- C$_{12}$H$_{32}$Au$_{2}$Cl$_{8}$N$_{2}$O$_{6}$ in P$\bar{1}$, triclinic: r2SCAN+rVV10 energy above the ground-state hull 180 meV atom⁻¹, crystal binding energy relative to isolated atoms 3.88 eV per atom, D$_{calc}$ 2.45 g/cm³, spin-orbit-corrected formation energy per atom -0.458 eV per atom
- Co$_{2}$FeNi$_{2}$Pt$_{3}$(110) surface in P4mm, tetragonal, thickness t = 5.7 Å: DFT (PBEsol) surface formation energy 2.53 J m-2
- β-TaNO in P21/c, (100) surface, 9.8 Å film: HSE06 hybrid DFT computed energy band gap 2.73 eV [experiment: bulk TaNO (P21/c): band gap = 2.4 eV (powder, diffuse reflectance)]
- Ba$_{2}$O$_{2}$Se$_{2}$Sn in I4/mmm, tetragonal: r2SCAN meta-GGA bulk modulus B 51.4 GPa
- HgLiO$_{4}$P in P$\bar{4}$2$_{1}$m, tetragonal, n-type conduction: HSE06 + SOC Seebeck coefficient at 600 K and a carrier concentration of 1e+18 cm⁻³ -480 μV K⁻¹, Seebeck coefficient at 600 K and a carrier concentration of 1e+19 cm⁻³ -286 μV K⁻¹, Seebeck coefficient at 600 K and a carrier concentration of 1e+20 cm⁻³ -116 μV K⁻¹
- Ba4ZnN in I41/a: r2SCAN meta-GGA ρλ along the worst axis 867 ×10⁻¹⁶ Ω m², current spin polarisation P 23 %
- Ag$_{16}$In$_{15}$Se$_{8}$TaTe$_{24}$ in P1, triclinic: r2SCAN+rVV10 D$_{calc}$ 5.97 g/cm³, energy above the lowest-energy combination of other phases 49 meV atom⁻¹, crystal binding energy relative to isolated atoms 3.15 eV per atom
- Hf4ZnIn2 in Cmmm: r2SCAN meta-GGA C$_{44}$ 62.5 GPa, C$_{55}$ 22.9 GPa, C$_{66}$ -0.2 GPa
- AgAuIn$_{3}$PtY$_{3}$ in P$\bar{6}$, hexagonal: r2SCAN meta-GGA reflectivity at 450 nm 46 %, reflectivity at 550 nm 54 %, reflectivity at 633 nm 59 %, reflectivity at 650 nm 59 %
- Ba$_{5}$GaMg$_{4}$ in P4/mmm, tetragonal: r2SCAN meta-GGA density of states at the Fermi energy 0.75 per eV per atom
- orthorhombic Ba$_{2}$O$_{4}$Si, neutral barium vacancy defect (VBa), 4c site (0.34, 0.25, 0.92), under Ba-rich conditions: r2SCAN meta-GGA defect formation energy without geometry optimisation 10.36 eV, ΔM$_{net}$ 2 μB
- Se$_{4}$TeV in C2/m, monoclinic: r2SCAN + SOC V orbital moment for magnetization along the b axis -0.035 μB